* MnPdPt4As in #123: r²SCAN mean atoms-in-molecules (AIM) basin volume for Mn 10.0 Å^3, mean atoms-in-molecules (AIM) basin volume for Pd 15.1 Å^3, mean atoms-in-molecules (AIM) basin volume for Pt 18.1 Å^3, mean atoms-in-molecules (AIM) basin volume for As 12.6 Å^3
* KMg4As3 in #123: GGA-PBEsol atomic volume 25.0 Å^3/atom
* ZnNb2B6 in #191: GGA-PBEsol softest optical mode frequency at q = 0 (negative if unstable) 112.4 cm^-1, 300 K lattice-scattering resistivity in the basal plane 12.26 μΩ cm, phonon resistivity ρph parallel to c at room temperature 33.18 μΩ cm, electron-phonon coupling constant λ 0.381, electron mean free path λ (300 K) 9.502 nm
* FeIr2 in #139: r²SCAN (remark: metallic, and in good metals electrons carry most of the heat) ratio of bulk to shear moduli (K/G) 1.78, compressional wave velocity 5.20 km/s, transverse elastic wave velocity vt 2.95 km/s, vm 3.28 km/s, characteristic Debye temperature Θ 409 K, minimum lattice thermal conductivity 1.1 W/mK
* NaUF6 in #225: r²SCAN+U net magnetic moment μ 0.12 μB per atom
* BaRh3Si6 in Cmcm: r²SCAN real part of the dielectric constant at a wavelength of 633 nm 9.0, ε″(633 nm) 19
* chalcopyrite MgSnAs2, Sm substituting for Mg: r²SCAN+rVV10 with HSE06 band edges (remark: 4f levels left out) trap level Et − Ev (+/0) 1.28 eV, trap depth Ec − Et (+/0) 0.01 eV
* beta-gallium oxide, nearest-neighbor C_O–H_i pair: r²SCAN metastable trap level Et − Ev (4+/3+) 0.31 eV, metastable trap level Et − Ev (3+/2+) 1.64 eV, metastable trap level Et − Ev (2+/+) 1.09 eV, metastable trap level Et − Ev (+/0) 1.64 eV, metastable trap level Et − Ev (0/-) 1.72 eV
* Li3Pu2ZrS6 in #12: r²SCAN Zr-site Vzz -1.82 ×10²¹ V/m², EFG asymmetry parameter η at the Zr site 0.48, Zr quadrupolar coupling constant CQ (absolute value) 7.73 MHz, highest pure quadrupole resonance frequency of zirconium 2.23 MHz
* lanthanum scandate in #148, lattice fixed to that of LaYO3: HSE06+BSE (remark: doubtful) ground-state direct-exciton binding energy 0.721 eV, spectral position of the lowest-energy bright exciton 4.749 eV, n(589 nm) with excitonic effects 2.156; vs observed: LaScO3 (Pnma): refractive index 2.15 (film, ellipsometry at 400 nm)
* CuAl2Cr3S8 in R3m: r²SCAN Cr quadrupolar coupling constant CQ (absolute value) 1.58 MHz, highest pure quadrupole resonance frequency of chromium 0.900 MHz
* tungsten diselenide in #187: r²SCAN+rVV10 shifted to the HSE06 gap index of refraction at 589 nm for light polarized perpendicular to the c-axis 4.60, index of refraction along c at a wavelength of 589 nm 2.93; vs observed: WSe2 (2H, P63/mmc): refractive index 4.35 (single crystal, in the basal plane, 298 K, long-wavelength limit, interference fringes); WSe2 (P63/mmc): refractive index 4.5